According to r2SCAN + SOC, electrons in stannite Ag2CdGeSe4 (remark: The undoped crystal's own electrons and holes change the coefficient by 10 μV/K or more up to 10¹⁸ per cm³ at 600 K and up to 10¹⁹ at 900 K, and the second set's often at heavier doping and lower temperature too. Those values hang on the gap, and on giving electrons and holes the same relaxation time. r2SCAN usually makes a gap too narrow. HSE06 gives these bands a gap of 0.81 eV) has a highest power factor over relaxation time (with a coefficient of at least 100 microvolt per K, 900 K) of 5.2 ×10¹⁰ W/(m K² s).

According to r²SCAN, Am1 Li8 O6 (R-3) has an electron mass (in the ab plane) of 34 m_e and an electron mass (along c) of 37 m_e.

According to HSE06, nickel at the gallium position (NiGa) in alpha-gallium(III) nitride has a transition level above valence band (0/-1) of 1.72 eV and a transition level below conduction band (0/-1) of 1.47 eV.

According to r²SCAN, Ga1 Nb6 Sb1 (Pm-3) has a plasma frequency of 3.44 eV, a rms Fermi velocity of 2.63 ×10⁵ m/s, a resistivity times mean free path of 12.0 ×10⁻¹⁶ Ω m² and a spin polarisation of current of -16 %.

According to r²SCAN, HfZr2Ni4Sb4 (P-42m) has a bulk modulus of 118 GPa.

At the HSE06+D3 level, Cl6 Mo1 (P-31m) (at 0.5 GPa) shows a change in volume of -5.826 %.

According to r2SCAN+rVV10, Br2 Cl6 Tl3 U1 (C2/m) has an energy above hull of 70 meV/atom, a cohesive energy of 3.46 eV/atom, a density of 5.02 g/cm³ and a formation energy with spin-orbit coupling of -1.438 eV/atom.

At the r²SCAN level, N2 O4 Sc5 (P-3m1) shows a formation energy of -3.09 eV/atom.

At the r2SCAN shifted to the HSE06 gap + SOC level, Bi2 O6 Se1 (Ccce) shows a refractive index at long wavelengths of 2.27, an electronic permittivity of 5.14, a refractive index at 589 nm of 2.36, a birefringence at long wavelengths of 0.055, a birefringence at 589 nm of 0.067 and a Abbe number of 19.

At the r2SCANh level, O24 Ti7 Zr5 (Pc) shows an electronic permittivity of 5.41, a lowest optical vibration at Γ of 69 cm⁻¹ and a highest vibration at Γ, with the longitudinal shift of 894 cm⁻¹.

According to r2SCAN+rVV10, Bi1 La4 Se3 (I4/mmm) has a states at the Fermi level per eV per atom of its element (La 5d) of 0.79, a states at the Fermi level per eV per atom of its element (La 4f) of 0.19, a states at the Fermi level per eV per atom of its element (Bi 6s) of 0.005, a states at the Fermi level per eV per atom of its element (Bi 6p) of 0.13 and a states at the Fermi level per eV per atom of its element (Se 4p) of 0.058.

When unstrained SiO2 (P41212) is measured, the highest zone-centre phonon is 1196 cm⁻¹ (powder, infrared spectroscopy). At the PBEsol level, alpha-cristobalite silicon dioxide (P41212) (-1% biaxial strain in the (110) plane) (remark: without LO-TO splitting) shows a highest zone-center phonon of 1172 cm-1.